{"compound": "GeIn2N4Zn", "space_group": "Pmn21", "method": "r2SCAN meta-GGA", "cell volume per atom [A^3/atom]": 13.4}
{"compound": "Zr2Ir3Si4", "space_group": "Cmce", "method": "r2SCAN meta-GGA", "mean Bader charge on zirconium atoms [e]": 1.61, "mean Bader charge on iridium atoms [e]": -1.87, "mean Bader charge on silicon atoms [e]": 0.60}
{"compound": "AlMnO5P", "space_group": "P21/c", "method": "r²SCAN+U shifted to the HSE06 gap", "photon energy hν at the 1 per micron onset of direct absorption [eV]": 6.00, "theoretical offset of the absorption onset above the band gap [eV]": 1.15, "photon energy hν at the 10 per micron onset of direct absorption [eV]": 7.81, "α_dir(589 nm) [per μm]": 0.00, "ideal solar conversion efficiency of a 0.5 micron thick PV cell without phonon-assisted absorption [%]": 0.0}
{"compound": "InVF6", "space_group": "R-3", "method": "r²SCAN+U", "E_VBM − E_VBM(opposite spin) [eV]": 3.45, "width of the fully spin-polarized energy window above the CBM [eV]": 1.23}
{"compound": "AgNiO6Pu", "space_group": "P-31c", "method": "r²SCAN+U", "site-projected magnetic moment of Ag [μ_B]": 0.57, "site-projected magnetic moment of Ni [μ_B]": -1.45, "site-projected magnetic moment of Pu [μ_B]": 1.29, "site-projected magnetic moment of O [μ_B]": 0.06}
{"compound": "Ca2IrO6Sc", "space_group": "C2/m", "method": "r2SCAN meta-GGA", "Sc quadrupolar coupling magnitude [MHz]": 5.61, "max. NQR freq. (Sc) [MHz]": 1.14}
{"compound": "GdLiTe2", "space_group": "R-3m", "method": "r²SCAN+rVV10", "E_hull [meV per atom]": 0.0, "crystal binding energy relative to isolated atoms [eV per atom]": 4.23, "density [g cm⁻³]": 6.03, "energy of formation including the spin-orbit interaction [eV per atom]": -1.496}
{"compound": "B2CaIr2", "space_group": "Fddd", "method": "DFT (PBEsol)", "heat of formation [eV per atom]": -0.66}
{"compound": "GeSeTh", "space_group": "I4/mmm", "method": "PBEsol + spin-orbit coupling", "energy below which phonons contribute half of the electrical resistivity at 77 K [meV]": 7.9}
{"compound": "NiPtO3", "space_group": "R-3", "method": "r²SCAN+U", "root-mean-square displacement of Ni along one axis at 298 K [Å]": 0.064, "root-mean-square displacement of Pt along one axis at 298 K [Å]": 0.049, "root-mean-square displacement of O along one axis at 298 K [Å]": 0.068}
{"compound": "Br6RbTl2U", "space_group": "R3", "method": "HSE06 hybrid DFT", "theoretical Eg (direct) [eV]": 3.09}
{"compound": "Co4GaGe3", "space_group": "R3", "method": "r2SCAN meta-GGA", "magnetization M [μB per atom]": 0.38}
{"compound": "wurtzite gallium mononitride", "space_group": "P63mc", "system": "F interstitial defect neighboring a F interstitial defect", "method": "HSE06 hybrid DFT", "remark": "the host may rearrange around F_i–F_i(+2); a lower state of F_i–F_i(+2) may be missing", "net magnetic moment of the defect with charge +2 [μ_B]": 2}
{"compound": "Pd6CuZn2", "space_group": "Fmmm", "method": "r2SCAN meta-GGA", "Zn quadrupolar coupling magnitude [MHz]": 2.30, "max. NQR freq. (Zn) [MHz]": 0.682}
{"compound": "Cs3S4Ta", "space_group": "Pnma", "lab value": "volume = 35.46 Å³/atom (153 K, diffraction)", "method": "r²SCAN+rVV10", "cell volume per atom [A^3/atom]": 35.3}
{"compound": "AlInP2", "space_group": "Pmn21", "system": "bands: hse06, direction: fastest, kelvin: 300, field: 100, length: 50", "method": "ensemble Monte Carlo (on r²SCAN's valleys corrected by HSE06)", "μe along the field (Monte Carlo) [cm² V⁻¹ s⁻¹]": 620}
{"compound": "Cs2K2Mg4SbAs3", "space_group": "I4mm", "system": "+1.5% biaxial strain in the (001) plane", "method": "DFT (PBEsol)", "lowest ω_opt(Γ) (< 0 if imaginary) [1/cm]": 50.45}
{"compound": "CrPt3", "space_group": "P63/mmc", "method": "DFT (PBEsol)", "longitudinal sound velocity vl (polycrystalline) [km/s]": 4.497, "polycrystalline shear wave velocity [km/s]": 2.106, "Debye temperature derived from elastic moduli [K]": 290.2}
{"compound": "CuF5Tl", "space_group": "C2/c", "method": "r²SCAN+U", "electric field gradient (EFG) Vzz at thallium nuclei [×10²¹ V/m²]": -36.9, "EFG asymmetry (Tl)": 0.05, "electric field gradient (EFG) Vzz at copper nuclei [×10²¹ V/m²]": -26.2, "EFG asymmetry (Cu)": 0.39, "Cu quadrupolar coupling magnitude [MHz]": 139, "max. NQR freq. (Cu) [MHz]": 71.4}
{"compound": "clausthalite (lead monoselenide)", "system": "Tl at the Pb position", "method": "DD-RSH-CAM", "(0/-1) level relative to the valence band maximum [eV]": 0.00, "(0/-1) level's depth below the conduction band minimum [eV]": 0.53}
{"compound": "Au2Bi5Ca4", "space_group": "P2/m", "method": "r²SCAN+rVV10", "abs. cross section per particle volume (small sphere in water, 400–700 nm) [μm²/μm³]": 30, "abs. cross section per particle volume (small sphere in water, 700–1350 nm) [μm²/μm³]": 3.4}
{"compound": "TbPtGe", "space_group": "Pnma", "method": "r2SCAN meta-GGA", "real dielectric function ε1(633 nm)": 2.7, "Im(ε) at 633 nm": 15}
{"compound": "P2-sodium cobalt oxide", "method": "r²SCAN+U", "averaged LO-phonon energy ELO [meV]": 68}
{"compound": "C10H8N6", "space_group": "P21", "method": "r²SCAN+rVV10", "E_hull [meV per atom]": 249, "crystal binding energy relative to isolated atoms [eV per atom]": 5.12, "density [g cm⁻³]": 1.58}